HSE06 run on NpCl3 [P63/m] finished: largest single-site spin moment (m_max) = 3.784 Bohr magnetons
HSE12s run on ClSV [C2/m], two-dimensional (2D) nanosheet, number of layers: 1 finished: largest single-site spin moment (m_max) = 1.875 Bohr magnetons
revTPSS run on Cs2KMoBr3Cl3 [Fmm2] finished: largest single-site spin moment (m_max) = 1.232 Bohr magnetons
PBE run on Ni11SbAs2 [Amm2] finished: largest single-site spin moment (m_max) = 0.000 Bohr magnetons
rVV10 run on TiFe₂Sn intermetallic [P4/mmm], same cell size and shape as TiFe₂Al finished: largest single-site spin moment (m_max) = 0.000 Bohr magnetons
r2SCAN+rVV10 run on double perovskite La₂LiO₆Ru, (001) in-plane biaxial strain of +2.4% finished: largest single-site spin moment (m_max) = 2.023 Bohr magnetons, median ħω of optical transitions = 6.579 eV; vs experiment: unstrained La2LiO6Ru (P21/c): ordered moment 2.2 μB (for Ru, give or take 0.2, by neutron diffraction)
HSE06 run on BaIrPtO₆ (barium iridium platinum oxide) [P312], +1% (0001) biaxial strain, out-of-plane dimension fixed finished: largest single-site spin moment (m_max) = 1.466 Bohr magnetons, strain-induced change in total energy = 2.525 meV atom⁻¹, mean biaxial stress (tension positive) = 2.934 GPa
HSE06 run on tetragonal spinel MnO₄V₂ [I4₁/amd] (remark: not the ground state) finished: largest single-site spin moment (m_max) = 4.527 Bohr magnetons; vs experiment: MnO4V2 (Fd-3m): ordered moment 4.2 μB (for Mn, roughly, at 5 K, by neutron diffraction, on a powder)
mTASK run on FHNiO [R3m] finished: largest single-site spin moment (m_max) = 1.762 Bohr magnetons
BEEF-vdW run on CdNiC2O6 [R-3] finished: largest single-site spin moment (m_max) = 1.611 Bohr magnetons
r2SCAN+rVV10 run on 2H-Te₂V [P6₃/mmc] finished: largest single-site spin moment (m_max) = 1.235 Bohr magnetons
r²SCAN run on TaMnCo₂ intermetallic [P4/mmm], magnetic ordering: UUD finished: largest single-site spin moment (m_max) = 3.089 Bohr magnetons
HISS run on ScCo intermetallic [Pm3̄m] finished: largest single-site spin moment (m_max) = 1.570 Bohr magnetons
HSE12s run on FeGa₂Te₄ (iron gallium telluride) [P4̄2m] (remark: not the ground state) finished: largest single-site spin moment (m_max) = 3.625 Bohr magnetons
HSE06 run on Fe₇InN₂ (iron indium nitride) [Fm3̄m], silicon substitutional on indium, site fraction 1/4 finished: largest single-site spin moment (m_max) = 3.179 Bohr magnetons
PBEsol run on MgCrGaS₄ (magnesium chromium gallium sulfide) [Imma] finished: largest single-site spin moment (m_max) = 2.724 Bohr magnetons
rVV10 run on Cd2MnI6 [P-31m] finished: largest single-site spin moment (m_max) = 4.518 Bohr magnetons